Calculated properties

[r²SCAN] hexagonal-diamond Ge, substitutional nickel impurity, substituted fraction x = 1/48 (remark: doubtful): net spin moment of the cell = 0.250 μB, largest spin moment on one atom = 0.120 μB
[r²SCAN] Pt5NiFe4 in P4/mmm, tetragonal: reflectance (450 nm) = 62 %, reflectance (550 nm) = 62 %, reflectance (633 nm) = 59 %, reflectance (650 nm) = 58 %
[r2SCAN + SOC] Be2GeSiAs4 in I-4, holes (remark: The undoped crystal's own electrons and holes change the coefficient by 10 μV/K or more up to 10¹⁸ per cm³ at 900 K, and the second set's often at heavier doping and lower temperature too. Those values hang on the gap, and on giving electrons and holes the same relaxation time. r2SCAN usually makes a gap too narrow. HSE06 gives these bands a gap of 1.15 eV): Seebeck coefficient at 900 K (doping 1e+18 per cm³) = 513 μV/K, Seebeck coefficient at 900 K (doping 1e+19 per cm³) = 430 μV/K, Seebeck coefficient at 900 K (doping 1e+20 per cm³) = 245 μV/K, Seebeck coefficient at 900 K (doping 1e+21 per cm³) = 102 μV/K
[r2SCAN with HSE06 band edges] Lu/BP(110) interface (remark: this method failed a lab check: a barrier's change between two contacts on one III–V crystal; this method failed a lab check: a barrier's change between two nitrides or other such compounds on Si or Ge): electron barrier = 1.25 eV, hole barrier = 0.695 eV
[HSE] Zr3Ta3Ir2 in R32 (remark: doubtful: it includes the strain energy of another functional's geometry): formation energy = -0.49 eV/atom
[r2SCAN + SOC] hexagonal Ge2Sb2Te5 in P-3m1, electrons (remark: The undoped crystal's own electrons and holes change the coefficient by 10 μV/K or more up to 10¹⁸ per cm³ at 300 K, up to 10¹⁹ at 600 K and up to 10²⁰ at 900 K, and the second set's often at heavier doping and lower temperature too. Those values, of which some even have their sign reversed, hang on the gap, and on giving electrons and holes the same relaxation time. r2SCAN usually makes a gap too narrow. HSE06 gives these bands a gap of 0.25 eV): Seebeck coefficient at 900 K (doping 1e+21 per cm³) = -126 μV/K
[SevenNet-0 (machine-learned potential)] Mg3S2Te in P6_3mc, hexagonal: volume = 26.5 Å³/atom
[r²SCAN] DyRu4B4 in I41/acd: absorption of a small sphere in water (400 to 700 nm) = 11 μm²/μm³, absorption of a small sphere in water (700 to 1350 nm) = 3.4 μm²/μm³
[r2SCAN+rVV10 with HSE06 band edges] P4/nmm ZrS(001) on R-3m BaTiF6(10-10) (remark: this method failed a lab check: a barrier's change between two metals on one substrate): electron barrier = 0.56 eV, hole barrier = 6.07 eV
[r2SCAN+rVV10 with HSE06 band edges] HgMg2Se3 in Cc, monoclinic, magnesium vacancy defect, Wyckoff site 4a, (x, y, z) = (0.0, 0.25, 0.5), atomic chemical potentials minimizing the defect formation energy: formation energy with Fermi level at valence band top (charge -2) = 4.08 eV
[r²SCAN] CuNiLaAs2 in I-4m2, tetragonal: electrons per atom (filled shells, La 5d) = 2.2, electrons per atom (filled shells, La 4f) = 0.2, band centre from the Fermi level (filled shells, La 4f) = -1.88 eV, electrons per atom (filled shells, Ni 3d) = 8.9, band centre from the Fermi level (filled shells, Ni 3d) = -1.91 eV, electrons per atom (filled shells, Cu 3d) = 9.7
[r2SCAN shifted to the HSE06 gap + SOC] lisiguangite (PtCuBiS3): refractive index at long wavelengths = 3.99, electronic permittivity = 15.9, refractive index at 589 nm = 4.29, birefringence at long wavelengths = 0.298, birefringence at 589 nm = 0.330, onset of direct absorption at 1 per μm = 1.14 eV
[r2SCAN+U] RuPuHgO6 in C2/c, monoclinic: net magnetic moment = 0.00 μB/atom
[r²SCAN] InTa2Ti2 in I4/mmm, tetragonal: resistivity at 300 K (a) = 22 μΩ cm, resistivity at 300 K (c) = 170 μΩ cm
[BEEF-vdW] ordered Fe3Sn0.5Ge0.5 in P4/mmm, tetragonal: formation energy = 0.01 eV/atom
[HSE] NbLiO2 in R3m, rhombohedral, nitrogen at the oxygen position, crystallographic site 3a located at 0, 0, 0.59: transition level above valence band (0/-1) = 0.05 eV, transition level below conduction band (0/-1) = 2.40 eV
[r2SCAN-L] C16 NiZr2 in I4/mcm, tetragonal: formation energy = -0.31 eV/atom; vs experimental value: formation enthalpy -93.61 kJ/mol (298 K, direct synthesis calorimetry)
[r²SCAN] lacunar spinel Ti4GaS8: states at the Fermi level per eV per atom of its element (Ga 4s) = 0.024, states at the Fermi level per eV per atom of its element (Ga 4p) = 0.031, states at the Fermi level per eV per atom of its element (Ti 3d) = 0.54, states at the Fermi level per eV per atom of its element (S 3p) = 0.040
[r²SCAN] V2Zr2CrO12 in Pbcn, orthorhombic: bulk modulus = 41 GPa
[r2SCAN+rVV10] Au2SeS in Cm, at 600 K: frequency below which heat is carried in 100 nm grains (50%) = 47 cm-1, frequency below which heat is carried in 100 nm grains (90%) = 102 cm-1
[HSE06, with r2SCAN's spin-orbit correction] Pd3P4S2 in P2_1/c, monoclinic, wavelength: 630, thickness: 500, diameter: 5, bias: 0, gap: HSE06, bands: semilocal: calculated band gap in the photodiode = 1.64 eV
[r²SCAN] Ni2RhLu3 in P4/mmm, tetragonal, keeping the Sc3RhNi2 lattice (remark: without LO-TO splitting): highest zone-center phonon frequency = 187 cm-1
[r²SCAN] Al5Sb3Te3 in Cm, monoclinic, (2 2 -1) surface: surface energy = 0.59 J/m2
[r2SCAN+rVV10] BaAg3S3 in P63/m: width of hyperbolic range = 0.14 eV, mean interband ε2 from 800 to 2500 nm = 6.3